First-principles data

intermetallic AgAuCu2In8 (I4/mmm) by PBEsol → atomic volume 22 A^3/atom
Ba2PbO3 (barium lead oxide) (P-1) by HSE06 → atomic volume 23 A^3/atom
intermetallic Ti4TaWAl6 (C2/m) by PET-OMat-S (machine-learned potential) → atomic volume 16 A^3/atom
C10H9BrClNO2 (P21), pressure: 4 GPa by PET-OMAD-S+D3(BJ) (machine-learned potential) → atomic volume 9 A^3/atom; vs experiment: C10H9BrClNO2 (P21) at ambient pressure: volume = 10.69 Å³/atom (110 K, diffraction)